* tungsten aluminum oxide WAlO4 in No. 113: DFT-PBEsol average volume per atom 10 Å3/atom [lab value: WAlO4 (C2/m): volume = 9.78 Å³/atom (diffraction)]
* ordered Sr0.5Ca0.5Co2Ga2 in No. 13, 2 + 2 superlattice: DFT-HSE06 average volume per atom 18 Å3/atom
* Bi2H2ClI3 in P3m1: rVV10 average volume per atom 27 Å3/atom
* MnV5B8 in C2, -1.5% biaxial strain in the (100) plane: PET-OMat-S (machine-learned potential) average volume per atom 8 Å3/atom
* CdCl2-type NiCl2 in R-3m: HSE06+D3 (remark: D3 may have made this false) average volume per atom 20 Å3/atom [lab value: volume = 20.31 Å³/atom (diffraction)]
* PtNi2Cu3 in Amm2: PET-OMat-S (machine-learned potential) average volume per atom 12 Å3/atom
* calcium cobalt germanide CaCo2Ge2 in No. 69: DFT-PBEsol (remark: doubtful: it relaxed to a cell whose proportions differ from the given one's by over 8%) average volume per atom 16 Å3/atom
* intermetallic Y5Ru2Pt in No. 140: DFT-r2SCAN average volume per atom 24 Å3/atom